Computed values

PBEsol, harmonic, at constant volume predicts that BaSmFe₂O₅ (space group P4/mmm, tetragonal) has a harmonic heat capacity at 298 K by PBEsol of 191.7 J/(mol K).

PBEsol, harmonic predicts that o-LiMnO₂ has a ratio of the lowest phonon gap's upper edge to its lower (1 if there is no gap) by PBEsol of 1, a zero-point energy by PBEsol of 64.9 meV per atom and a vibrational entropy at 298 K by PBEsol of 73.2 J/(mol K).

PET-OMAD-S (machine-learned potential) predicts that B2 LuMg (space group Pm-3m, cubic) has a mean linear thermal expansion coefficient at 300 K of 14.59 10⁻⁶/K, a mean Grüneisen parameter at 300 K of 1.286, a heat capacity at constant pressure at 300 K of 48.42 J/(mol K) and an entropy at 298.15 K of 80.60 J/(mol K).

PET-OMAD-S (machine-learned potential) gives alpha-LiGaO₂ a lowest optical phonon at the zone centre (negative if imaginary) of 205.1 cm⁻¹, a mean linear thermal expansion coefficient at 300 K of 14.77 10⁻⁶/K, a thermal expansion coefficient across the c axis at 300 K of 13.91 10⁻⁶/K, a thermal expansion coefficient along the c axis at 300 K of 16.50 10⁻⁶/K, a mean Grüneisen parameter at 300 K of 1.529 and a heat capacity at constant pressure at 300 K of 79.40 J/(mol K). In the lab, LiGaO2 (Pna21) shows a linear thermal expansion coefficient of 13.6 10⁻⁶/K (along c, 293 to 1423 K, high-temperature X-ray powder diffraction).

r2SCAN, harmonic predicts that Li2Ti2CO2 (space group R-3m) has a ratio of the lowest phonon gap's upper edge to its lower (1 if there is no gap) by r2SCAN of 1.06, a zero-point energy by r2SCAN of 79.8 meV per atom, a vibrational entropy at 298 K by r2SCAN of 93.8 J/(mol K) and a harmonic heat capacity at 298 K by r2SCAN of 122.5 J/(mol K).

PBEsol, harmonic, at constant volume gives HfSb2 (space group I4/mcm) (element: Sb) a harmonic heat capacity at 298 K by PBEsol of 72.3 J/(mol K).

PBEsol, harmonic gives LuPtSn (space group Pnma) (element: Sn) a ratio of the lowest phonon gap's upper edge to its lower (1 if there is no gap) by PBEsol of 1.18, a zero-point energy by PBEsol of 20.4 meV per atom, a vibrational entropy at 298 K by PBEsol of 131.7 J/(mol K), a mean frequency of Sn's vibrations by PBEsol of 146 cm⁻¹, a mean force constant of Sn by PBEsol of 168 N/m and a root-mean-square displacement of Sn along one axis at 0 K by PBEsol of 0.0354 Å.

PBEsol, quasi-harmonic to first order, at constant pressure, with the electrons' part, if any predicts that CaPdHg₂In₂ (space group Pmma, orthorhombic) has a heat capacity at constant pressure at 300 K by PBEsol of 154.8 J/(mol K).

PBEsol, harmonic predicts that CsCl-type ThSe (element: Th) has a ratio of the lowest phonon gap's upper edge to its lower (1 if there is no gap) by PBEsol of 1, a zero-point energy by PBEsol of 22.6 meV per atom, a vibrational entropy at 298 K by PBEsol of 79.4 J/(mol K), a mean frequency of Th's vibrations by PBEsol of 102 cm⁻¹, a mean force constant of Th by PBEsol of 154 N/m and a root-mean-square displacement of Th along one axis at 0 K by PBEsol of 0.028 Å.

r2SCAN, quasi-harmonic to first order, at constant pressure, with the electrons' part, if any predicts that Tm2Cd2Zn15 (space group R-3m) has a heat capacity at constant pressure at 300 K by r2SCAN of 477 J/(mol K).

LDA gives rock-salt PbTe (space group Fm-3m, cubic) a mean linear thermal expansion coefficient at 300 K of 16.43 10⁻⁶/K, a mean Grüneisen parameter at 300 K of 1.984, a heat capacity at constant pressure at 300 K of 50.76 J/(mol K) and an entropy at 298.15 K of 106.44 J/(mol K). Experimentally, it has a linear thermal expansion coefficient of 19.8 10⁻⁶/K (298 K), a Grüneisen parameter of 2.03 (rocksalt, temperature-independent value, diffraction), a heat capacity of 50.5 J/(mol K) (298 K) and a standard entropy of 110 J/(mol K) (298 K).

PBEsol gives ScIn₃N₄ (space group Pm-3m, cubic) a mean linear thermal expansion coefficient at 300 K of 10.58 10⁻⁶/K, a mean Grüneisen parameter at 300 K of 2.094, a heat capacity at constant pressure at 300 K of 170.08 J/(mol K) and an entropy at 298.15 K of 181.68 J/(mol K).